Task: give the experimental result for ZrS2 (P-3m1, 3 atoms per cell).
Answer: volume of the unit cell 67.88 Å³

Q: What volume of the unit cell has been measured for H4C5S2N2O3 (P-1, 32 atoms per cell, 293 K, diffraction)?
A: 364 Å³.